Ta1 Ti1 W2 (P4/mmm) / GGA-PBEsol / heat of formation: -0.01 eV/atom
Ag2 Ba1 Se4 Ti1 (I222) / r²SCAN / net spin moment: 0.00 μB per atom
As1 F6 H1 (Cm) / r2SCAN+D4 / density ρ: 3.23 g/cm3
NiAs-type ZrTe / GGA-PBE / density ρ: 7.54 g/cm3 / energy above the convex hull of competing phases: 56 meV atom⁻¹ / E<sub>coh</sub>: 5.16 eV/atom / electronic DOS g(E<sub>F</sub>): 0.37 per eV per atom
Ba2 Bi1 (I4/mmm), (001) surface / r2SCAN+rVV10 / electron work function: 1.75 eV
Ba1 Ir1 Li1 (P4/nmm) / r2SCAN+rVV10 / density ρ: 8.41 g/cm3 / energy above the convex hull of competing phases: 212 meV atom⁻¹ / E<sub>coh</sub>: 3.83 eV/atom
Cd1 S2 Zn1 (P-4m2), -1.2% (001) biaxial strain / PBE+D3(BJ) / average volume per atom: 22.4 A^3/atom
Ba2 Bi1 In1 (Amm2), (110) surface, thickness t = 7.2 Å / GGA-PBE / surface energy: 0.35 J m-2
F4 K2 Pd1 (I4/mmm), (001) surface, thickness t = 19.2 Å / GGA-PBE (remark: doubtful) / density of electronic states g(E) within roughly 0.2 eV on either side of the Fermi level: 0.236 states/eV per atom
F2 Fe5 O6 (Imm2) / r²SCAN (remark: the magnetic order is undecided) / maximum local magnetic moment: 3.81 μB / saturation magnetization: 1.10 T / ferromagnetic stabilization energy relative to the lowest competing magnetic order: -179 meV per magnetic atom
Ag2ZnP2O7 (P42/mnm) / r²SCAN / heat of formation: -1.75 eV/atom
O3-type NaCrS<sub>2</sub> / r2SCAN+rVV10 / density ρ: 3.28 g/cm3 / E<sub>coh</sub>: 4.04 eV/atom [expt.: density 3.3 g/cm³ (caswellsilverite, calculated from cell, X-ray)]
Nb1 O10 P3 (P2<sub>1</sub>) / r²SCAN / low-frequency dielectric constant: 6.3
Mo1 Nb1 V1 (I4mm) / SevenNet-l3i5 (machine-learned potential) / lowest optical-branch frequency at the BZ center (negative for an imaginary mode): 153.9 1/cm
Pb2 S1 Se1 (R-3m), (11-20) surface, thickness t = 8.5 Å / HSE / surface EA: 3.23 eV
defect chalcopyrite HgGa<sub>2</sub>S<sub>4</sub> / HSE / theoretical smallest direct band-gap energy E<sub>g</sub>,dir: 2.70 eV [expt.: smallest direct gap 2.84 eV]
cubic TaC / GGA-PBEsol (remark: without LO-TO splitting) / highest phonon wavenumber at q = 0 (without LO–TO splitting): 561 1/cm
defect chalcopyrite CdIn<sub>2</sub>Te<sub>4</sub> / HSE06@PBE / theoretical energy band gap: 1.47 eV [expt.: band gap 1.27 eV (optical absorption)]
In4 P3 Sb1 (I-42m) / DFT-LDA / lowest optical-branch frequency at the BZ center (negative for an imaginary mode): 55.34 1/cm
Ga1 N5 O14 (C2) / r2SCAN+D4 / density ρ: 2.43 g/cm3 / energy above the convex hull of competing phases: -8 meV atom⁻¹
zinc-blende HgSe (F-43m) / GGA-PBEsol / heat of formation: -0.21 eV/atom [expt.: formation enthalpy -60 kJ/mol (α, 298.15 K, third-law evaluation, gas flow vapour pressure)]
Ag1 Au1 Br2 (C2/m) / vdW-DF-cx / average volume per atom: 27.9 A^3/atom
Ir5 P3 Pd2 (Cmcm), (010) surface / r²SCAN / electron work function: 4.80 eV
C1 Si1 (P3m1), -0.75% (0001) biaxial strain / PBE+D3(BJ) / average volume per atom: 10.5 A^3/atom [expt.: unstrained C1 Si1 (R3m): volume 10.35 Å³/atom (diffraction)]